Calculations on ZnPdF6 [R-3] with r2SCAN, harmonic, at constant volume yield a harmonic heat capacity at 298 K by r2SCAN of 163.2 J/(mol K).
Calculations on ScOBr (scandium oxybromide) [Pmmn, No. 59] with r2SCAN+D4, harmonic, at constant volume yield a harmonic heat capacity at 298 K by r2SCAN of 62.7 J/(mol K).
Calculations on Sc₂MgSi₂ [P4/mbm, No. 127] with r2SCAN, harmonic, at constant volume yield a harmonic heat capacity at 298 K by r2SCAN of 110.5 J/(mol K).
Calculations on PtTi15O32 [P-4m2] with r2SCAN, harmonic, at constant volume yield a harmonic heat capacity at 298 K by r2SCAN of 883 J/(mol K).
Calculations on YAlO₃ (yttrium orthoaluminate) [R-3c, No. 167] with r2SCAN, harmonic, at constant volume yield a harmonic heat capacity at 298 K by r2SCAN of 90.0 J/(mol K). In experiments on YAlO3 (Pnma), the heat capacity is 91.3 J/(mol K) (298 K, quoted from Aggarwal et al.).
Calculations on Ag₂ZnSiS₄ [P1, No. 1] with r2SCAN, harmonic, at constant volume yield a harmonic heat capacity at 298 K by r2SCAN of 176.8 J/(mol K).
With r2SCAN, harmonic, at constant volume, we obtain for KZn4P3 [R-3m] a harmonic heat capacity at 298 K by r2SCAN of 184.8 J/(mol K).
With r2SCAN, harmonic, at constant volume, we obtain for Mn5Si3-type Zr5Si3 [P63/mcm] a harmonic heat capacity at 298 K by r2SCAN of 180.8 J/(mol K).
Calculations on Ca₅Sm₂Rh [R-3m, No. 166] with r2SCAN+rVV10, harmonic, at constant volume yield a harmonic heat capacity at 298 K by r2SCAN of 194.4 J/(mol K).
Calculations on orthorhombic cadmium diphosphide (CdP2) with r2SCAN+rVV10, harmonic, at constant volume yield a harmonic heat capacity at 298 K by r2SCAN of 65.4 J/(mol K). Measurements on CdP2 (P43212) find a heat capacity of 68.19 J/(mol K) (300 K).
Calculations on CuPt-ordered InSb₀.₅As₀.₅ with r2SCAN+rVV10, harmonic, at constant volume yield a harmonic heat capacity at 298 K by r2SCAN of 48.0 J/(mol K).
Calculations on TbSb₃Se₆ [P2₁/m, No. 11] with r2SCAN+rVV10, harmonic, at constant volume yield a harmonic heat capacity at 298 K by r2SCAN of 241 J/(mol K).